r²SCAN+U gives monoclinic Rb₂UI₄Cl₂ [#12] a volume of 41 Å³/atom.
PBEsol+DMFT predicts that trigonal NbWSSe₃ [#156] has a largest long-lived d-shell local moment in the paramagnetic state of 0.236 Bohr magnetons and a quasiparticle mass enhancement of 1.140.
r2SCAN gives ZrFeAl [Cmcm] a bulk modulus B0 of 116 GPa.
r2SCAN predicts that monoclinic Sr₂ZnNbO₆ [#14] has a mass density of 5.67 g/cm³.
r2SCAN predicts that tetragonal Cu₁₂GeSi₃ [#123] has an electric field gradient Vzz at Ge of 1.18 ×10²¹ V/m², a η of the EFG at Ge of 0.00, a Ge NQCC (absolute value) of 5.59 MHz and a highest-frequency Ge NQR line of 0.932 MHz.
r2SCAN gives MnFeAl2 [I4/mmm] a d ln μ/d ln V of the magnetic moment μ of 0.91 and a bulk modulus of elasticity of 119 GPa.
r2SCAN predicts that Na2BiInO4 [P2/m] has an In NQCC (absolute value) of 96.9 MHz and a highest-frequency In NQR line of 16.1 MHz.
r²SCAN+rVV10 predicts that monoclinic C₄H₁₂Cl₄S₂Zr [#9] has a CBM effective mass of 18.00 m_0.
r2SCAN predicts that a crystalline TaWN₂ gate electrode on a-Al₂O₃ (remark: a learned potential made the glass) has a work function of the separated electrode of 5.033 eV and an unrelaxed work of separation of 1.254 J/m².
r2SCAN predicts that cubic Sr₈CaCu₄Re₃O₂₄ [#221] has a volume of 13 Å³/atom. As measured, it has a volume of 12.66 Å³/atom (diffraction).
r2SCAN predicts that monoclinic Sr₃YAlNb₄SiO₁₄ [#4] has a formation energy of -3.1 eV atom⁻¹.
PBEsol predicts that orthorhombic Na₂HgSiS₂Se₂ [#42] has a lowest ω_opt(Γ) (< 0 if imaginary) of 28.44 cm⁻¹.